Calculated properties

* orthorhombic CuInZrSe3 [No. 63], substitutional Nb on the Zr site (Nb_Zr): DFT-HSE06 E(+/0) - E_VBM 0.10 eV, E_CBM - E(+/0) 0.69 eV
* triclinic C2H7GdO8S [No. 2], (010) slab, outermost layer H (out of HO), subsurface C (out of CH2O), H2O (out of CH2O), H, C, O (out of HO) and H, from the bulk band edges: DFT-HSE06 CBM depth below vacuum 1.14 eV
* cubic Rb2S (111) contacted by tetragonal Ti5Si4 (001): r2SCAN+rVV10 with HSE06 band edges (remark: this method failed a lab check: a barrier's change between two metals on one substrate) Schottky barrier height for electrons 0.314 eV, Schottky barrier height for holes 2.65 eV
* Y4AuGaO [Cmcm]: DFT-r2SCAN density of states at the Fermi energy 0.12 per eV per atom
* tetragonal Cd2TeSe [No. 122], substitutional F on the Se site (F_Se): r2SCAN+rVV10 with HSE06 band edges E(+/−) - E_VBM 1.28 eV, E_CBM - E(+/−) 0.19 eV
* tetragonal La2YPd4Ge3 [No. 115]: DFT-r2SCAN number of electrons in occupied 4d states per Pd atom 9.2, mean energy of the filled palladium 4d states measured from the Fermi level -3.52 eV, number of electrons in occupied 4s states per Ge atom 1.4, mean energy of the filled germanium 4s states measured from the Fermi level -8.82 eV, number of electrons in occupied 4p states per Ge atom 2.9, mean energy of the filled germanium 4p states measured from the Fermi level -2.83 eV
* melt-quenched amorphous aluminum silicon yttrium oxide (Si/(Al+Si+Y) = 0.3, Y/(Al+Si+Y) = 0.3): DFT-r2SCAN (remark: a learned potential made the glass) total dielectric constant (electronic + ionic) 9.35
* monoclinic Ba3Si2P4 [No. 15]: r2SCAN with spin–orbit coupling (remark: The undoped crystal's own electrons and holes change the coefficient by 10 μV/K or more up to 10¹⁹ per cm³ at 900 K, and the second set's often at heavier doping and lower temperature too. Those values, of which some even have their sign reversed, hang on the gap, and on giving electrons and holes the same relaxation time. r2SCAN usually makes a gap too narrow. HSE06 gives these bands a gap of 1.24 eV) undoped electrical conductivity over relaxation time at 600 K 0.0015 ×10¹⁸ per Ω m s, undoped electrical conductivity over relaxation time at 900 K 0.047 ×10¹⁸ per Ω m s
* tetragonal PZT 50/50 (Pb2ZrTiO6) [No. 107], (001) slab: DFT-r2SCAN surface energy σ 0.75 J/m²
* monoclinic HgC2NH8Br3 [No. 11]: r2SCAN+rVV10 number of electrons in occupied 2p states per N atom 3.9, centroid of the occupied N 2p PDOS (E_VBM = 0) -7.47 eV, number of electrons in occupied 1s states per H atom 0.6, centroid of the occupied H 1s PDOS (E_VBM = 0) -5.25 eV, number of electrons in occupied 5d states per Hg atom 10, centroid of the occupied Hg 5d PDOS (E_VBM = 0) -5.41 eV
* tetragonal LaNiPdSb2 [No. 129]: DFT-r2SCAN unscreened intraband plasma energy 3.73 eV, minimum principal-axis bare plasma energy ħω_p,min 2.99 eV, position of the lowest plasmon resonance 14.50 eV, solar absorptivity of the opaque material 46 %, T_vis of a 10 nm film 30 %, hyperbolic bandwidth 0.00 eV
* monoclinic RuGe2 [No. 12]: PET-OMat-S (machine-learned potential) modulus of rigidity (Hill average) 87.30 GPa, Hill-averaged Young's modulus 217.2 GPa, Poisson's ratio (Voigt–Reuss–Hill average) 0.244, longitudinal sound speed in the polycrystalline material 5.480 km s⁻¹, vt (polycrystal) 3.189 km s⁻¹, θD from elastic constants 419.0 K
* SnSe (100) (Pnma)/β-Mg2Si (110) interface: r2SCAN+rVV10 interface separation energy 0.854 J/m², shortest distance across the interface 2.67 angstrom, dipole potential step across the interface -0.157 eV
* tetragonal Ga2SiSe [No. 122], absolute temperature 600 K: DFT-r2SCAN size of cubic forces relative to harmonic forces in per cent for classical thermal motion 25, four-phonon scattering as a percentage of all scattering of heat-carrying phonons 17, off-diagonal contribution to lattice thermal conductivity in percent 4
* tetragonal InAlP2 [No. 115], (001) in-plane biaxial strain of +2%: DFT-HSE06 calculated band gap 2.38 eV [observed: In0.5Al0.5P (zincblende random alloy, F-43m): smallest direct gap 2.6 eV (film, low-temperature optical absorption)]
* P-3m1 La2O3(0001) on P63/mmc SrIn2P2(0001): r2SCAN+rVV10 with HSE06 band edges valence band step from SrIn2P2 to La2O3 -3.72 eV, conduction band step from SrIn2P2 to La2O3 0.555 eV
* monoclinic AgZnInSe3 [No. 8], In on the Zn site (In_Zn): DFT-HSE06 E(+/0) - E_VBM 0.94 eV, E_CBM - E(+/0) 0.01 eV
* Ti5NbIr6 [Immm], (010) surface, 10.5 Å film: DFT-r2SCAN WF 4.39 eV
* Li2SrGeS4 [I-42m], Co on Li's site: r2SCAN with HSE06 band edges spectral width of the emission at room temperature (h⁺ capture, initial q = 0) 0.35 eV
* monoclinic Ba2LaTaO6 [No. 12], conduction-band electrons: r2SCAN with spin–orbit coupling Seebeck coefficient S at T = 600 K and doping concentration 1e+18 cm⁻³ -684 μV K⁻¹, Seebeck coefficient S at T = 600 K and doping concentration 1e+19 cm⁻³ -486 μV K⁻¹, Seebeck coefficient S at T = 600 K and doping concentration 1e+20 cm⁻³ -291 μV K⁻¹, Seebeck coefficient S at T = 600 K and doping concentration 1e+21 cm⁻³ -128 μV K⁻¹
* orthorhombic vanadium diantimonide (VSb2) [No. 70]: DFT-r2SCAN density of states at the Fermi energy 0.36 per eV per atom
* tetragonal Ba2LaRh [No. 129], (001) slab: r2SCAN+rVV10 surface energy σ 0.37 J/m²
* rhombohedral GaCrMoTe4 [No. 160]: r2SCAN+rVV10 (remark: the magnetic order is undecided) net spin moment 0.45 μB per atom
* monoclinic Sc3RuSi3 [No. 12]: DFT-r2SCAN average Bader volume of Sc 11.6 Å^3, average Bader volume of Ru 21.6 Å^3, average Bader volume of Si 21.8 Å^3